- Ba2Se3S (space group P1): r2SCAN+rVV10 and r2SCAN (remark: signs depend on the cell's orientation) piezoelectric strain coefficient (d21) 0.2 pC/N, piezoelectric strain coefficient (d22) 1.4 pC/N, piezoelectric strain coefficient (d23) -0.6 pC/N, piezoelectric strain coefficient (d24) 3.6 pC/N, piezoelectric strain coefficient (d25) 1.0 pC/N, piezoelectric strain coefficient (d26) -3.0 pC/N
- Ti4ZnSi7 (space group I-4m2): r²SCAN mean interband ε2 from 800 to 2500 nm 30
- K3VCl7 (space group Cm): r2SCAN+U+rVV10 magnetisation 0.038 T
- MnNF (space group Pmn21): LAK calculated band gap 0.6 eV
- tetragonal Ba4Sb2O(001)/hexagonal ZnO(10-10) interface: r2SCAN+rVV10 work of separation 1.54 J/m², shortest distance across 2.44 Å, interface dipole -1.31 eV
- Tl2Bi2US6 (space group C2/m): r2SCAN+rVV10 nearest neighbours (U–S) 2.72 Å, nearest neighbours (Bi–S) 2.81 Å, nearest neighbours (Tl–S) 3.18 Å
- LaMg14Ni (space group Amm2): r²SCAN plasma frequency 3.74 eV, rms Fermi velocity 5.13 ×10⁵ m/s, resistivity times mean free path 19.6 ×10⁻¹⁶ Ω m², lowest plasma frequency 2.92 eV, highest plasma frequency 4.32 eV, resistivity times mean free path along best axis 15.7 ×10⁻¹⁶ Ω m²
- trirutile LiV2F6: r2SCAN+U density 3.66 g/cm³, energy above competing phases -15 meV/atom, states at Fermi level 0.25 per eV per atom
- MnP-type WP (space group Pnma), +0.75% uniaxial strain along [010]: r²SCAN volume 15 Å³ per atom [experiment: unstrained WP (Pnma): volume 14.39 Å³/atom (diffraction)]
- YSn (space group Cmcm): derived from the RPA on formation and cohesion (on r2SCAN's orbitals) formation energy of a compound per Sn atom by the RPA -1.80 eV
- tetragonal NbIr(100)/tetragonal Bi2O2Te(103) interface, coincidence cell 2: r2SCAN+rVV10 (remark: this method failed a lab check: work of separation) work of separation 2.61 J/m²
- Mg5Pd4Al4 (space group I4/m): r²SCAN interband ε2 (0.5 eV) 113, interband ε2 (0.75 eV) 104, interband ε2 (1 eV) 69, interband ε2 (1.25 eV) 41, interband ε2 (1.5 eV) 28, interband ε2 (2 eV) 16
- BaAs2S4 (space group P1): r2SCAN+rVV10 mean electron effective mass 1.10 electron masses
- KTa3Te3 (space group P63/m): r2SCAN+rVV10 largest atomic moment 0.36 μB, magnetisation 0.00 T, size of the spin polarisation at Fermi level 0.00 %, lead of parallel spins over the best other order -27 meV per magnetic atom
- La2Pd3Pt9Sb2 (space group I4/mmm): r²SCAN volume 18 Å³ per atom
- CrPuO6 (space group C2): r2SCAN+rVV10 nearest neighbours (Cr–O) 1.64 Å, nearest neighbours (Pu–O) 1.74 Å